Simulation summary

chalcopyrite-type ZnSnP₂
functional: r2SCAN+rVV10
average electron effective mass: 0.12 m₀

Ga2 O4 Pb1 (Ama2, no. 40), temperature: 200
functional: r2SCAN
κ_L along the highest-κ direction at 200 K (r2SCAN, BTE): 1.73 W/(m K)
κ_lat along the lowest-conductivity axis (T = 200 K, BTE, r²SCAN): 1.39 W/(m K)
κ_L anisotropy (max/min) at 200 K from the r²SCAN phonon BTE: 1.25
isotropic average of the lattice thermal conductivity tensor at 200 K without isotopic disorder (phonon Boltzmann equation, r2SCAN meta-GGA): 1.56 W/(m K)
average phonon linewidth-to-frequency ratio at 200 K from the Boltzmann transport equation with r2SCAN: 3.2 %
coherence fraction κ_C/(κ_P + κ_C) at 200 K from r2SCAN BTE calculations: 15 %

rock-salt SnP (Fm3̄m, no. 225)
functional: r2SCAN
logarithmic moment ω_log of the Eliashberg spectral function at the r2SCAN level: 19.7 meV
London magnetic penetration depth of the defect-free crystal from r2SCAN: 28 nm
ξ_clean (r²SCAN): 504 nm
spread of SC gap Δ(k) over the FS, r2SCAN: 39 %
electron–phonon coupling constant times mean square phonon energy in r2SCAN: 270 meV²

Al1 Ga3 Hg1 Mg5 (P4mm, no. 99)
functional: r2SCAN
energy width of the hyperbolic regime: 0.00 eV
chroma √(a*² + b*²): 1
perceptual lightness L*: 90
CIELAB a*: 0.00
b* color value (+ yellow, − blue): -1
minimum ħω_p over polarizations: 6.95 eV

Ga1 In2 N3 (P3̄m1, no. 164)
functional: PBEsol
calculated energy band gap: 0.4 eV

NiAs-type MgTe
functional: HSE06
enthalpy of formation: -0.7 eV per atom
measured: MgTe (P63mc): formation enthalpy = -208 kJ/mol (powder, tabulated experimental enthalpy)

Na1 S2 Sb1 (Fdd2, no. 43)
functional: r2SCAN+rVV10
crystal density: 3.74 g/cm^3
cohesive energy (E_coh): 3.32 eV per atom
measured: Na1 S2 Sb1 (β, NaCl type, high-temperature modification, Fm-3m): density = 3.6 g/cm³ (X-ray density)

Ti (Fm-3m)
functional: r2SCAN
resistivity ρ at 300 K: 40 μΩ cm
measured: Ti (phase not stated): resistivity = 42 μΩ cm (293 K, pure bulk)

Al1 Sb1 (F4̄3m, no. 216)
functional: LDA
directional harmonic mean hole mass ⟨1/m_h*⟩⁻¹: 0.177 m₀
measured: hole mass = 0.4 m_e

Li3CoCr2O6 (C2/m)
functional: r2SCAN+U
crystal density: 4.56 g/cm^3
E_compound − E_competing phases: 6 meV atom⁻¹

Ag1 In1 Te2 (I4̄2d, no. 122)
functional: PBEsol
G_VRH: 14.39 GPa
VRH Young's modulus: 38.97 GPa
C11: 56.08 GPa
C12: 38.63 GPa
C13: 38.62 GPa
C33: 55.91 GPa

NiAgRu2 (P4mm)
functional: SevenNet-0 (machine-learned potential)
minimum optical phonon frequency ω_min at the Γ point (imaginary modes negative): 83.71 cm-1